compound & space group & system & theory & remark & volume [Å3/atom] & experimental value \\
\hline
ordered ScIn$_{0.75}$Al$_{0.25}$ & P4/mmm & - & r²SCAN & - & 21.5 & - \\
TiCo$_4$Ag$_3$ & I4/mmm & - & EAM (force field) & - & 14.4 & - \\
Cu$_5$PtNi$_2$ & I4/mmm & - & rev-vdW-DF2 & - & 11.9 & - \\
TiCo2Pt & Cmmm & - & r²SCAN & doubtful & 12.9 & - \\
Sc$_4$SnSbN$_2$ & P-6m2 & - & r²SCAN & - & 16.9 & - \\
WCuAl & Fmmm & - & BLYP & - & 15.2 & - \\
LiLa2NbO6 & P21/c & -1.2% biaxial strain in the (001) plane & SevenNet-0 (machine-learned potential) & - & 13.2 & - \\
Sc$_3$Ni$_6$In$_2$ & Im-3m & - & r²SCAN & - & 15.6 & - \\
Sn2BiSbS5 & R3m & - & LDA & - & 24.2 & - \\
ordered Si$_{0.1}$Ge$_{0.9}$ & I-4m2 & - & PBEsol & - & 22.5 & - \\
LaRhIrP2 & P4/nmm & - & r²SCAN & - & 17.1 & - \\
Hg$_4$TeSe$_2$S & I-42m & - & r²SCAN+rVV10 & - & 29.4 & - \\
CsAuCaTe$_2$ & Cmme & - & MACE-MPA-0 (machine-learned potential) & - & 41.4 & - \\
Pd$_{12}$CuAl$_3$ & P4/mmm & - & r²SCAN & - & 14.4 & - \\
tetragonal KN$_3$ & I4/mcm & - & r²SCAN+D3(BJ) & - & 15.9 & volume 16.62 Å³/atom (diffraction) \\
CuCdSi$_3$As$_5$ & C2 & - & r²SCAN+rVV10 & - & 21.7 & - \\
β-RbSiH$_3$ & - & - & r²SCAN & - & 18.3 & - \\
ordered Mg$_{0.25}$Cd$_{0.75}$Te & Pmm2 & - & AM05 & - & 34.7 & - \\
CsRb2Ir3S6 & Cm & - & PBEsol & - & 21.1 & - \\
Sc$_2$MgGaC & P4/mmm & - & r²SCAN & - & 17.3 & - \\
GeSc$_2$S$_2$Te$_2$ & Pmm2 & - & PET-OMat-S (machine-learned potential) & - & 25.7 & - \\
YRuSi & P4/nmm & - & PET-OMat-S (machine-learned potential) & - & 19.4 & - \\
Li$_2$BaThBr$_8$ & P2/m & - & r²SCAN+rVV10 & - & 33.6 & - \\
BaMg3Ge2 & C2/m & - & r²SCAN & - & 24.6 & - \\
Ba$_6$Te$_5$S & C2/m & - & r²SCAN+rVV10 & - & 41.3 & - \\
Mn$_6$NiPdN$_2$ & P4/mmm & - & r²SCAN & - & 12.1 & - \\
La2NiCuCd4 & Amm2 & - & r²SCAN & - & 22.0 & - \\
LaNiCuAl$_2$ & P4/nmm & - & r²SCAN & - & 18.2 & - \\
Ti$_2$MoN$_3$ & Immm & at 3 GPa & PBEsol & - & 9.4 & - \\
stannite CuZn$_2$GaSe$_4$ & - & - & r²SCAN & - & 22.3 & - \\
BaPdSnSi2 & I4mm & - & HSE06 & - & 22.3 & - \\
ZnBeS$_2$ & R3m & - & r²SCAN & - & 17.0 & - \\